Crystal & Symmetry & System & expt. & Theory & Remark & Result \\
\hline
L12 Ir$_3$Ta & #221 & - & - & r²SCAN & without LO-TO splitting & ω$_{max}$(Γ) 178 1/cm \\
cesium thallium cobalt bromide (CsTlCoBr$_4$) & #11 & - & - & r²SCAN+U+rVV10 & - & net magnetization 0.00 μB per atom \\
zinc vanadium fluoride (ZnVF$_6$) & #12 & - & - & r²SCAN+U & - & ΔH$_f$ -2.86 eV/atom \\
barium calcium ruthenium oxide (BaCa$_2$RuO$_5$) & #71 & - & - & r²SCAN & - & DOS at the Fermi level 0.099 per eV per atom \\
yttrium scandium antimonide (Y$_3$ScSb$_2$) & #72 & 121Sb Mössbauer spectroscopy & - & r²SCAN+rVV10 & - & Sb IS vs. InSb 2.00 mm/s; antimony nuclear quadrupole coupling e²Qq -1.34 mm/s; Sb-site V$_{zz}$ 3.05 ×10²¹ V/m²; asymmetry parameter η of the Sb EFG tensor 0.59 \\
SrHg(100)/praseodymium oxytelluride (102) & - & - & - & r²SCAN+rVV10 with HSE06 band edges & this method failed a lab check: a barrier's change between two metals on one substrate; 4f levels left out & Schottky barrier Φ$_n$ 1.04 eV; Schottky barrier Φ$_p$ 1.21 eV \\
Mn2VS6 & C2/m & at 300 K & - & r²SCAN+rVV10 & metallic, and in good metals electrons carry most of the heat; the lattice part leaves out scattering by electrons, so may be too high & phonon thermal conductivity (κ$_{ph}$) 4.4 W/(m·K); κ$_L$ (isotopically pure) 4.4 W/(m·K); κ$_{lat}$ (grain size 100 nm) 2.8 W/(m·K); phonon thermal diffusivity 2.2 mm²/s; constant-volume volumetric heat capacity ρc_v 2.01 MJ/(m³ K); specific-heat-weighted anharmonic phonon linewidth in percent of frequency 6.1 \\
BaCu$_2$F$_2$S$_2$Sr & #99 & - & - & r²SCAN & - & rms vibrational amplitude of barium along a single axis at T = 0 K 0.037 Å; rms vibrational amplitude of strontium along a single axis at T = 0 K 0.041 Å; rms vibrational amplitude of copper along a single axis at T = 0 K 0.060 Å; rms vibrational amplitude of sulfur along a single axis at T = 0 K 0.053 Å; rms vibrational amplitude of fluorine along a single axis at T = 0 K 0.062 Å \\
Ti2Se & C2/m & - & - & r²SCAN & - & bulk modulus 82 GPa \\
lanthanum lead antimonide (La$_2$PbSb) & #63 & - & - & r²SCAN+rVV10 & - & calculated E$_{gap}$ with SO coupling 0.00 eV \\
Ba$_6$AgZn$_5$ intermetallic & #65 & - & - & r²SCAN & - & ε″ (interband, 3 eV) 4.2; ε″ (interband, 5 eV) 3.2 \\
Ba$_2$CuO$_6$Te & #2 & - & - & r²SCAN+U & - & ΔH$_f$ -2.10 eV/atom \\
silver copper aluminum telluride (AgCuAl$_2$Te$_4$) & #121 & Al vacancy, growth conditions giving the lowest defect formation energy & - & r²SCAN+rVV10 with HSE06 band edges & further charges may be stable & defect formation energy at the valence band maximum (q = -2) 2.35 eV; defect formation energy at the valence band maximum (q = -3) 3.52 eV \\
Ni$_3$Au$_2$AgBi$_2$ intermetallic & #38 & - & - & HSE & doubtful: it includes the strain energy of another functional's geometry & ΔH$_f$ 0.19 eV/atom \\
Rb3BiSe3 & P213 & - & - & r²SCAN+rVV10 & - & bandgap pressure coefficient α$_P$ -11.0 meV/GPa; calculated volume deformation potential of the band gap a$_V$ 0.16 eV; calculated direct band gap deformation potential ∂E$_g$,dir/∂ln V 0.14 eV; bulk modulus 14.4 GPa \\
wurtzite-derived BeN$_2$Si & - & uniaxially strained by -2.4% along [010] & unstrained BeN2Si (Pna21): volume 8.36 Å³/atom (diffraction) & PET-OMAD-S (machine-learned potential) & - & average volume per atom 8.2 A^3/atom \\